Values from experiment

## RbCdCl3 (Pnma, 20 atoms per cell, diffraction)
Experimental results
unit cell volume: 539.4 Å³

## Cs3Mn2O4 (P21/c, 72 atoms per cell, 298 K, diffraction)
Experimental results
unit cell volume: 1556 Å³

## C6H6CuNO5 (P-1, 38 atoms per cell, 293 K, diffraction)
Experimental results
unit cell volume: 359.1 Å³

## C8H7BrO2Ru (P-1, 38 atoms per cell, 298 K, diffraction)
Experimental results
unit cell volume: 482.9 Å³

## KSbSe2 (P-1, Z = 4, diffraction)
Experimental results
unit cell volume: 487.7 Å³

## FeH14C6NCl2O5 (P-1, Z = 2, 100 K, diffraction)
Experimental results
unit cell volume: 625.3 Å³

## Hf (alpha, close-packed hexagonal, P63/mmc, 2 atoms per cell)
Experimental results
unit cell volume: 44.76 Å³

## SrAg (Pnma, Z = 8, diffraction)
Experimental results
unit cell volume: 506.2 Å³

## TaNi3 (Pmmn, Z = 2, diffraction)
Experimental results
unit cell volume: 98.72 Å³

## Ce6S4BrN3 (Pnma, 56 atoms per cell, diffraction)
Experimental results
unit cell volume: 1290 Å³

## AgBiSe2 (CsCl2I type, R-3m, hexagonal axes, Z = 3, 513 K)
Experimental results
unit cell volume: 297.2 Å³

## EuRu2P2 (ThCr2Si2 type, I4/mmm, Z = 2)
Experimental results
unit cell volume: 174.9 Å³

## Au (fcc, Fm-3m, 4 atoms per cell)
Experimental results
unit cell volume: 67.92 Å³

## PrMg12 (I4/mmm, Z = 2, diffraction)
Experimental results
unit cell volume: 639.4 Å³

## BiOI (PbFCl type, P4/nmm, Z = 2)
Experimental results
unit cell volume: 145 Å³

## Tb (hcp, P63/mmc, 2 atoms per cell, single crystal, 293 K, X-ray diffraction)
Experimental results
unit cell volume: 64.24 Å³

## Co2CrGa (Fm-3m, 16 atoms per cell)
Experimental results
unit cell volume: 195.6 Å³

## KMgH3 (perovskite, Pm-3m, 5 atoms per cell)
Experimental results
unit cell volume: 65.21 Å³

## In (bct, I4/mmm, 2 atoms per cell, 293 K)
Experimental results
unit cell volume: 52.29 Å³

## Fe3B (Pnma, 16 atoms per cell, polycrystal, X-ray and electron diffraction)
Experimental results
unit cell volume: 160.9 Å³

## Nb3Sn (β-W type, Pm-3n, Z = 2, sintered at 1190 C)
Experimental results
unit cell volume: 148.1 Å³

## CdH12C5NCl3 (Cc, 88 atoms per cell, 233 K, diffraction)
Experimental results
unit cell volume: 985.1 Å³

## SrGe3 (I4/mmm, 32 atoms per cell)
Experimental results
unit cell volume: 729.7 Å³

## C5H6O4N2 (C2/c, 68 atoms per cell, diffraction)
Experimental results
unit cell volume: 676.9 Å³

## Sr2TaInO6 (Fm-3m, 40 atoms per cell, diffraction)
Experimental results
unit cell volume: 553.7 Å³

## NiTa2O6 (tri-rutile, P42/mnm, Z = 2, powder, diffraction)
Experimental results
unit cell volume: 204 Å³

## Na2TiGeO5 (P4/nmm, Z = 2, single crystal, X-ray diffraction)
Experimental results
unit cell volume: 229.6 Å³

## LuCu3Mn4O12 (Im-3, Z = 2, 295 K, neutron or synchrotron X-ray diffraction)
Experimental results
unit cell volume: 379.6 Å³

## C6H3N2 (P-1, Z = 2, 150 K, diffraction)
Experimental results
unit cell volume: 238.8 Å³

## MnO (NaCl type, Fm-3m, Z = 4, 298 K, neutron diffraction)
Experimental results
unit cell volume: 86.94 Å³

## NdS (Fm-3m, Z = 4, diffraction)
Experimental results
unit cell volume: 184.2 Å³

## NaCrSe2 (R-3m, hexagonal axes, 12 atoms per cell, 4 K, diffraction)
Experimental results
unit cell volume: 244.1 Å³